DFT (PBE) run on CsBa2Au2Cd in P4/mmm finished: ρ_calc = 6.61 g/cm³, ΔE vs. competing phases = 84 meV atom⁻¹, cohesive energy = 2.34 eV atom⁻¹, DOS at the Fermi level = 1.06 per eV per atom
PET-OMAD-S (machine-learned potential) run on γ-MgAgSb, at 1.5 GPa finished: isotropic aggregate V_P = 3.786 km s⁻¹, aggregate shear-wave velocity V_S = 1.607 km s⁻¹, elastic-constant Debye temperature T_D = 192.9 K [experimental value: MgAgSb (I-4c2) at ambient pressure: longitudinal speed of sound = 3.36 km/s, transverse speed of sound = 1.715 km/s]